Task: estimate the r2SCAN+U result for AgV(SO4)2 [C2/m].
Answer: 50 K vibrational entropy 31 J/(mol K), 100 K vibrational entropy 79 J/(mol K), 200 K vibrational entropy 164 J/(mol K), 298 K vibrational entropy 235 J/(mol K), 600 K vibrational entropy 396 J/(mol K) and 1000 K vibrational entropy 534 J/(mol K)

Task: estimate the PBEsol+DMFT result for Hf2N6Ti3Zr [C2/m, No. 12].
Answer: Sommerfeld constant 11.86 mJ/(mol K²)

Task: estimate the PBEsol+DMFT result for Ni4S [P-421c].
Answer: Sommerfeld constant 15.515 mJ/(mol K²)

Q: What does r2SCAN give for Au5MgZr4 [P4/mmm, No. 123]?
A: The energy above the convex hull is 69 meV atom⁻¹, the cohesive energy of the solid is 4.71 eV atom⁻¹, the D(EF) is 0.72 per eV per atom, the band value of the electronic specific heat coefficient is 16.9 mJ/(mol K²) and the density is 11.83 g cm⁻³.

Task: estimate the r2SCAN result for Cr5NiS8 [P2/m, No. 10].
Answer: energy above the convex hull 13 meV atom⁻¹, cohesive energy of the solid 4.22 eV atom⁻¹, D(EF) 0.21 per eV per atom, band value of the electronic specific heat coefficient 6.9 mJ/(mol K²) and density 4.09 g cm⁻³

Q: What does PBEsol+DMFT give for Co2ErZr [Fm-3m, No. 225]?
A: The Sommerfeld constant is 15.420 mJ/(mol K²).

Task: estimate the r2SCAN result for AlGa6Sr12 [Im-3, No. 204].
Answer: energy above the convex hull 89 meV atom⁻¹, cohesive energy of the solid 2.48 eV atom⁻¹, D(EF) 0.96 per eV per atom, band value of the electronic specific heat coefficient 42.9 mJ/(mol K²) and density 3.54 g cm⁻³

Q: What does r2SCAN+rVV10, harmonic, at constant volume give for As2Cd [I4_122, No. 98]?
A: The harmonic heat capacity CV at 298 K (r2SCAN) is 71.1 J/(mol K).

Q: What does r2SCAN give for Au4CaMgZn2 [R-3m, No. 166]?
A: The energy above the convex hull is 69 meV atom⁻¹, the cohesive energy of the solid is 3.04 eV atom⁻¹, the D(EF) is 0.31 per eV per atom, the band value of the electronic specific heat coefficient is 5.92 mJ/(mol K²), the density is 10.95 g cm⁻³ and the SOC-corrected formation energy is -0.486 eV atom⁻¹.

Task: estimate the PET-OMAD-S (machine-learned potential) result for CdSnAs2 [P-4m2].
Answer: wavenumber of the lowest-lying optical phonon at the Brillouin zone centre (negative if imaginary) 45.89 cm-1, average linear CTE at 300 K 2.951 ppm/°C, thermodynamic Grüneisen parameter γth at 300 K 0.333, isobaric heat capacity Cp at T = 300 K 95.44 J/(mol K) and entropy at 298.15 K 160.68 J/(mol K)
Experimentally, CdSnAs2 (I-42d) has a linear thermal expansion coefficient of 4.7 10⁻⁶/K (300 K), a heat capacity of 97.6 J/(mol K) and a standard entropy of 173.3 J/(mol K).

Task: estimate the r2SCAN+rVV10 result for C4H8ClLiO2 [P2_12_12_1, No. 19].
Answer: 50 K vibrational entropy 22 J/(mol K), 100 K vibrational entropy 61 J/(mol K), 200 K vibrational entropy 122 J/(mol K), 298 K vibrational entropy 174 J/(mol K), 600 K vibrational entropy 309 J/(mol K) and 1000 K vibrational entropy 448 J/(mol K)

Q: What does r2SCAN give for La3Pd3Zn8 [Immm]?
A: The energy above the convex hull is 34 meV atom⁻¹, the cohesive energy of the solid is 3.09 eV atom⁻¹, the D(EF) is 0.56 per eV per atom, the band value of the electronic specific heat coefficient is 18.6 mJ/(mol K²) and the density is 7.82 g cm⁻³.

Q: What does PBEsol+DMFT give for PtV(110) [P4/mmm, No. 123] (5.7 Å thick)?
A: The Sommerfeld constant is 10.496 mJ/(mol K²).

Q: What does r2SCAN give for La2Cu4SnGe3 [P-4m2]?
A: The energy above the convex hull is 33 meV atom⁻¹, the cohesive energy of the solid is 4.38 eV atom⁻¹, the D(EF) is 0.36 per eV per atom, the band value of the electronic specific heat coefficient is 8.6 mJ/(mol K²), the density is 7.63 g cm⁻³ and the SOC-corrected formation energy is -0.543 eV atom⁻¹.

Q: What does r2SCAN give for amorphous CoNbP (atomic ratio Co:Nb:P = 74:8:18) (remark: a learned potential made the glass)?
A: The phonon contribution to the entropy at 300 K is 3.38 k_B per atom and the phonon zero-point energy is 40.1 meV atom⁻¹.

Q: What does PBEsol+DMFT give for L21 GaPd2Sc(110) (6.7 Å thick)?
A: The Sommerfeld constant is 6.360 mJ/(mol K²).

Q: What does PBEsol+DMFT give for Ti4O5 [I4/m] (-2% biaxial strain in the (100) plane)?
A: The Sommerfeld constant is 12.825 mJ/(mol K²).

Q: What does PBEsol+DMFT give for Fe2RuSc3Si3 [Amm2, No. 38] (biaxial ε∥ = -3.6%, (001) plane)?
A: The Sommerfeld constant is 15.192 mJ/(mol K²).

Q: What does r2SCAN give for Co2Nb2Pt [P4/mbm, No. 127]?
A: The energy above the convex hull is 21 meV atom⁻¹, the cohesive energy of the solid is 5.91 eV atom⁻¹, the D(EF) is 0.45 per eV per atom, the band value of the electronic specific heat coefficient is 5.35 mJ/(mol K²), the density is 11.71 g cm⁻³ and the SOC-corrected formation energy is -0.313 eV atom⁻¹.

Task: estimate the PBEsol+DMFT result for HfN3NbTi [I4mm, No. 107].
Answer: Sommerfeld constant 5.352 mJ/(mol K²)

Q: What does r2SCAN+rVV10 give for BiIn2S4 [Imma, No. 74]?
A: The energy above the convex hull is 120 meV atom⁻¹, the cohesive energy of the solid is 3.42 eV atom⁻¹, the D(EF) is 0.25 per eV per atom, the band value of the electronic specific heat coefficient is 4.06 mJ/(mol K²), the density is 5.25 g cm⁻³ and the SOC-corrected formation energy is -0.497 eV atom⁻¹.

Q: What does r2SCAN give for ScCo6Zn6 [Immm]?
A: The energy above the convex hull is 5 meV atom⁻¹, the cohesive energy of the solid is 3.30 eV atom⁻¹, the D(EF) is 0.33 per eV per atom, the band value of the electronic specific heat coefficient is 10.3 mJ/(mol K²) and the density is 7.68 g cm⁻³.

Q: What does PBEsol+DMFT give for MnRh3Ti4 [P4/mmm, No. 123]?
A: The Sommerfeld constant is 16.936 mJ/(mol K²).

Task: estimate the PBEsol+DMFT result for MoNiP2Sr(100) [I-4m2, No. 119] (5.8 Å thick).
Answer: Sommerfeld constant 13.380 mJ/(mol K²)

Task: estimate the r2SCAN+rVV10 result for AgLaS3Sr [Pnma, No. 62].
Answer: heat capacity at 50 K and constant volume 50.4 J/(mol K), heat capacity at 100 K and constant volume 97.8 J/(mol K), heat capacity at 200 K and constant volume 132.0 J/(mol K), heat capacity at 298 K and constant volume 141.0 J/(mol K), heat capacity at 600 K and constant volume 147.6 J/(mol K) and heat capacity at 1000 K and constant volume 148.8 J/(mol K)

Task: estimate the r2SCAN result for BaMg2Zn2 [C2/m, No. 12].
Answer: energy above the convex hull 31 meV atom⁻¹, cohesive energy of the solid 1.82 eV atom⁻¹, D(EF) 0.68 per eV per atom, band value of the electronic specific heat coefficient 8.05 mJ/(mol K²) and density 3.85 g cm⁻³

Task: estimate the harmonic phonons in HSE06 (as a correction to r2SCAN's) result for pyrite-type O2Sn [Pa-3, No. 205].
Answer: phonon entropy at 298 K calculated with the HSE06 hybrid functional 51.9 J/(mol K), HSE06 harmonic constant-volume heat capacity CV at 298 K 54.9 J/(mol K), upper-to-lower edge frequency ratio of the lowest phonon band gap (HSE06, 1 if no gap) 1.18, highest Γ-point phonon frequency without LO-TO splitting (HSE06) 670 cm-1, frequency of the most unstable phonon mode in HSE06 (negative, or 0 if all modes are stable) 0 cm-1 and lowest ω_opt(Γ) from HSE06 (< 0 if imaginary) 115 cm-1
Measurements on O2Sn (P42/mnm) find a heat capacity of 52.59 J/(mol K) (298.15 K, evaluated compilation). Measurements on O2Sn (rutile, P42/mnm) find a highest zone-centre phonon of 777 cm⁻¹ (single crystal, B2g mode). Measurements on O2Sn (tetragonal, P42/mnm) find a standard entropy of 49 J/(mol K) (298.15 K).

Task: estimate the PBEsol+DMFT result for Co2PtAl4 [Imm2].
Answer: Sommerfeld constant 10.829 mJ/(mol K²)

Task: estimate the r2SCAN+rVV10 result for La6Ge2Te3S [C2/m].
Answer: energy above the convex hull 17 meV atom⁻¹, cohesive energy of the solid 5.40 eV atom⁻¹, D(EF) 0.37 per eV per atom, band value of the electronic specific heat coefficient 10.6 mJ/(mol K²), density 6.14 g cm⁻³ and SOC-corrected formation energy -1.729 eV atom⁻¹

Task: estimate the r2SCAN+U result for BaMoO6Sb [P312, No. 149].
Answer: 50 K vibrational entropy 22.5 J/(mol K), 100 K vibrational entropy 61.2 J/(mol K), 200 K vibrational entropy 134.1 J/(mol K), 298 K vibrational entropy 195.3 J/(mol K), 600 K vibrational entropy 329.4 J/(mol K) and 1000 K vibrational entropy 439.2 J/(mol K)

Task: estimate the r2SCAN+rVV10 result for amorphous Si–Ba–O–N (34.2 at.% Si, 1.8 at.% Ba, 51.9 at.% O and 12.2 at.% N) (remark: a learned potential made the glass).
Answer: phonon contribution to the entropy at 300 K 1.66 k_B per atom and phonon zero-point energy 104 meV atom⁻¹

Q: What does PET-OMAD-S (machine-learned potential) give for RuIr [P4/mmm]?
A: The wavenumber of the lowest-lying optical phonon at the Brillouin zone centre (negative if imaginary) is 163.4 cm-1, the average linear CTE at 300 K is 6.474 ppm/°C, the CTE perpendicular to c at 300 K is 6.222 ppm/°C, the c-axis coefficient of thermal expansion (CTE) at 300 K is 6.976 ppm/°C, the thermodynamic Grüneisen parameter γth at 300 K is 2.341 and the isobaric heat capacity Cp at T = 300 K is 47.80 J/(mol K).